First-principles data

r2SCAN predicts that CuCd(SeO3)2 (space group No. 14) has a lattice parameter a of 7.493 angstrom, a b lattice parameter of 10.506 angstrom, a lattice parameter c of 7.286 angstrom and an angle between the a and c axes of 93.81 °.

HSE06 predicts that Sb substituting for Se (site 1 of 2) in MgGaAlSe2Te2 (space group P1) (1 in 10) has a lattice parameter a of 6.005 angstrom, a b lattice parameter of 6.083 angstrom, a lattice parameter c of 7.013 angstrom, a mean dopant-site bond length (CN = 3) of 2.678 angstrom and a per-atom volume change ΔV/V0 of 1.466 %.

PBEsol gives TiMoRuCo3 (space group No. 160) a lattice parameter a of 4.663 angstrom, a lattice parameter c of 11.86 angstrom, a density of 9.408 g/cm^3 and a nearest-neighbor distance averaged over all atoms of 2.464 angstrom.

r2SCAN gives Sc2MnAgC (space group P4/mmm) a lattice parameter a of 4.570 angstrom, a lattice parameter c of 3.896 angstrom, a density of 5.402 g/cm^3, a nearest-neighbor distance averaged over all atoms of 2.294 angstrom, a smallest first-neighbour distance of manganese of 1.948 angstrom and a maximum distance from Mn to its first-shell neighbors of 1.948 angstrom.

rVV10 gives Pt3TaTeSe7 (space group No. 6) a lattice parameter a of 5.806 angstrom, a b lattice parameter of 3.767 angstrom, a lattice parameter c of 12.88 angstrom, a density of 8.532 g/cm^3, a nearest-neighbor distance averaged over all atoms of 2.573 angstrom and a β angle of the conventional unit cell of 91.22 °.

r2SCAN gives Nb3SnC (space group Cmcm) (+3% biaxial strain in the (100) plane) a lattice parameter a of 3.186 angstrom, a b lattice parameter of 11.78 angstrom, a lattice parameter c of 8.882 angstrom, a density of 8.157 g/cm^3, a nearest-neighbor distance averaged over all atoms of 2.335 angstrom and a smallest first-neighbour distance of niobium of 2.169 angstrom.

r2SCAN+rVV10 gives V2MoTe6 (space group No. 12) a lattice parameter a of 17.27 angstrom, a b lattice parameter of 3.558 angstrom, a lattice parameter c of 8.027 angstrom, a density of 7.023 g/cm^3, a nearest-neighbor distance averaged over all atoms of 2.626 angstrom and a β angle of the conventional unit cell of 112.5 °.

In experiments on YSi2 (P6/mmm), a = 3.83, c = 4.14 Å (diffraction). vdW-DF-cx predicts that YSi2 (space group No. 191) has a lattice parameter a of 4.080 angstrom and a lattice parameter c of 3.906 angstrom.

r2SCAN predicts that Ga3BN3P (space group No. 8) (external pressure of 9 GPa) has a lattice parameter a of 11.74 angstrom, a b lattice parameter of 3.138 angstrom, a lattice parameter c of 5.512 angstrom, a density of 5.402 g/cm^3 and a nearest-neighbor distance averaged over all atoms of 1.806 angstrom.

PBEsol gives Fe4CoGa5 (space group No. 123) ((001) biaxial strain, ε = -1%) a lattice parameter a of 2.823 angstrom, a lattice parameter c of 14.43 angstrom, a density of 9.116 g/cm^3, a nearest-neighbor distance averaged over all atoms of 2.462 angstrom, a smallest first-neighbour distance of cobalt of 2.461 angstrom and a maximum distance from Co to its first-shell neighbors of 2.461 angstrom.

PBEsol gives TiGaB (space group No. 187) ((0001) biaxial strain, ε = -0.5%) a lattice parameter a of 3.503 angstrom, a lattice parameter c of 3.348 angstrom, a density of 5.994 g/cm^3, a nearest-neighbor distance averaged over all atoms of 2.223 angstrom, a smallest first-neighbour distance of titanium of 2.625 angstrom and a maximum distance from Ti to its first-shell neighbors of 2.625 angstrom.

r2SCAN predicts that a phosphorus-for-oxygen substitution (P_{O}) (site 2 of 4) in Sr3Sn2O7 (space group No. 63) (on 1 of 14 sublattice sites) has a lattice parameter a of 20.69 angstrom, a b lattice parameter of 6.016 angstrom, a lattice parameter c of 5.885 angstrom, a mean dopant-site bond length (CN = 2) of 2.383 angstrom and a per-atom volume change ΔV/V0 of 6.839 %.

In the lab, HfN (Fm-3m) shows a = 4.51 Å (cubic, powder). PBEsol gives rock-salt HfN (space group Fm-3m) a lattice parameter a of 4.504 angstrom.

r2SCAN predicts that KYTe2 (space group R3m) has a lattice parameter a of 4.469 angstrom, a lattice parameter c of 25.02 angstrom, a density of 4.411 g/cm^3 and a nearest-neighbor distance averaged over all atoms of 3.210 angstrom.

rVV10 gives NiSbTe (space group P3m1) a lattice parameter a of 3.946 angstrom, a lattice parameter c of 5.285 angstrom, a density of 7.177 g/cm^3 and a nearest-neighbor distance averaged over all atoms of 2.604 angstrom.

Experimentally, NbSe2 (P-3m1) has a = 3.53, c = 6.29 Å (CdI2 type, listed with 1050 C). Experimentally, NbSe2 (2H, P63/mmc) has a density of 6.3 g/cm³. r2SCAN+D3(BJ) predicts that 1T-NbSe2 has a lattice parameter a of 3.481 angstrom, a lattice parameter c of 6.239 angstrom, a density of 6.363 g/cm^3 and a nearest-neighbor distance averaged over all atoms of 2.598 angstrom.

r2SCAN gives substitutional platinum (Pt_{Ge}) in hexagonal-diamond Ge (on 1 of 36 sublattice sites) a lattice parameter a of 4.000 angstrom, a lattice parameter c of 6.591 angstrom, a mean dopant-site bond length (CN = 4) of 2.401 angstrom and a per-atom volume change ΔV/V0 of 0.120 %.

In experiments on C17H22O5S (P1), a = 7.61, b = 8.278, c = 8.347 Å (single crystal, 100 K, single-crystal X-ray diffraction, on the paper's own axes). rVV10 gives C17H22O5S (space group No. 1) (external pressure of 3 GPa) a lattice parameter a of 7.057 angstrom, a b lattice parameter of 7.702 angstrom, a lattice parameter c of 8.143 angstrom, a density of 1.609 g/cm^3, a nearest-neighbor distance averaged over all atoms of 1.159 angstrom and a smallest first-neighbour distance of sulfur of 1.834 angstrom.

r2SCAN gives LaCuTa2O7Cl (space group P4/mmm) a lattice parameter a of 3.872 angstrom, a lattice parameter c of 11.77 angstrom, a density of 6.702 g/cm^3 and a nearest-neighbor distance averaged over all atoms of 2.049 angstrom.

HSE06 gives CrCdInF6 (space group P312) a lattice parameter a of 5.648 angstrom, a density of 4.048 g/cm^3 and a nearest-neighbor distance averaged over all atoms of 2.054 angstrom.

Experiment gives NaYbS2 (R-3m) a = 3.91, c = 20 Å (diffraction). r2SCAN0 gives NaYbS2 (space group No. 166) a lattice parameter a of 3.912 angstrom and a lattice parameter c of 19.722 angstrom.

r2SCAN+D3(BJ) predicts that Bi substituting for Se (site 7 of 7) in TaSn3SSe7 (space group Pm) (7.14% Bi) has a lattice parameter a of 6.233 angstrom, a b lattice parameter of 3.721 angstrom, a lattice parameter c of 13.58 angstrom, a mean dopant-site bond length (CN = 3) of 2.993 angstrom and a per-atom volume change ΔV/V0 of 2.810 %.

In the lab, NiSe2 (Pa-3) shows a = 5.96 Å (powder). PBE+U predicts that pyrite-type NiSe2 (space group No. 205) has a lattice parameter a of 6.176 angstrom.

Measurements on unstrained AlAs (F-43m) find a density of 3.79 g/cm³ (298 K). r2SCAN predicts that NiAs-type AlAs (space group P63/mmc) (+1% uniaxial strain along [0001]) has a lattice parameter a of 3.750 angstrom, a lattice parameter c of 5.961 angstrom, a density of 4.663 g/cm^3, a nearest-neighbor distance averaged over all atoms of 2.628 angstrom, a smallest first-neighbour distance of aluminum of 2.628 angstrom and a maximum distance from Al to its first-shell neighbors of 2.628 angstrom.